Calculated properties

Formula	Symmetry	System	Functional	Remark	Result	experiment
Ti2Pt2SnSi	Pm	-	DFT-r2SCAN	-	mean electron mass 0.78 electron masses	-
GaNdBaO4	P212121, No. 19	N-on-O substitution, position 4a, x/a = 0.16, y/b = 0.75, z/c = 0.47	DFT-HSE06	4f levels left out	transition level above valence band (+3/+2) 0.72 eV; transition level below conduction band (+3/+2) 4.75 eV; transition level above valence band (0/-1) 2.15 eV; transition level below conduction band (0/-1) 3.33 eV	-
VCu3Se4	P-43m, No. 215	Cu vacancy	r2SCAN with HSE06 band edges	-	transition level above valence band (0/-1) 0.16 eV; transition level below conduction band (0/-1) 1.57 eV	-
Sc4Mg3Al	R-3m	-	DFT-r2SCAN	-	electrons per atom (filled shells, Sc 3d) 2.0; band centre from the Fermi level (filled shells, Sc 3d) -1.06 eV; electrons per atom (filled shells, Al 3p) 3.1; band centre from the Fermi level (filled shells, Al 3p) -1.99 eV	-
FeAgS2	I-42d, No. 122	T/K = 300	DFT-r2SCAN	-	frequency below which heat is carried (50%) 25 cm-1; frequency below which heat is carried (90%) 105 cm-1	-
CuUSb2	P4/nmm, No. 129	(101) face, t_film = 3.9 Å	DFT-r2SCAN	doubtful: the cell isn't fully relaxed	surface energy 0.8 J/m²	-
LuCo3	R-3m	-	vdW-DF3-opt2	-	energy of formation -0.2 eV per atom	-
RaSrCaFeS6	F-43m	spins alternating (001) planes	HSE03	-	calculated band gap 0.0 eV	-
Pd2Ba6I3Br	C2/m, No. 12	-	r2SCAN+rVV10	-	calculated band gap with spin-orbit coupling 0.00 eV	-
2H-TaS2	P63/mmc	+0.5% biaxial strain in the (0001) plane	DFT (LDA)	-	volume 18 Å³ per atom	unstrained TaS2 (P63/mmc): volume 19.18 Å³/atom (diffraction)
ScY3O6	Ia-3, No. 206	-	DFT-r2SCAN	-	volume 14 Å³ per atom	-
Nb2SrBa3O9	P-3m1, No. 164	uniaxial [11-20] strain of +3%, laterally clamped	GW (G0W0 from HSE06)	-	calculated smallest direct gap 4.971 eV	-
Na6Cu9P8O32	P-1, No. 2	-	DFT-r2SCAN	-	shear modulus 37.3 GPa; Young's modulus 94.5 GPa; Poisson ratio 0.27; density 3.89 g/cm³; hydrostatic bulk modulus 63.9 GPa; universal anisotropy index 0.52	-
ScSiO	R-3m	-	optB88-vdW	doubtful: the gap is so narrow that the bands may be inverted	hole mass (harmonic mean over directions) 0.874 m_e	-
Mn5Li7O12	P2/m, No. 10	(100) plane strained biaxially by -3%	DFT-PBEsol	-	density of states within about 0.4 eV of the Fermi level 0.262 states/eV per atom; spin polarisation near the Fermi level -98.61 %; largest spin moment on one atom 2.148 μB; energy relative to the unstrained cell 14.81 meV/atom; mean in-plane stress, positive in tension -10.12 GPa	-
Sb3Te2	P-3m1, No. 164	(10-13) face	DFT-r2SCAN	perhaps lowered by a distortion	surface energy 0.3 J/m²	-